Simulation summary

| Crystal | Space group | Theory | Remark | Result | experiment |
|---|---|---|---|---|---|
| Cu6Zn | No. 12 | PET-OMat-S (machine-learned potential) | without LO-TO splitting | highest zone-center phonon frequency 223 cm-1 | - |
| HRbTe | No. 99 | r2SCAN | - | net magnetic moment 0.0 μB/atom | - |
| HgPb | No. 123 | r2SCAN | - | density 12.34 g/cm³; energy above competing phases 41 meV/atom; cohesive energy 1.60 eV/atom; states at Fermi level 0.46 per eV per atom | - |
| wurtzite-stannite CdCu2GeS4 | - | HSE06 | - | calculated least direct gap 1.67 eV | band gap 2.05 eV (orthorhombic wurtzite-like, quoted from earlier experiment) |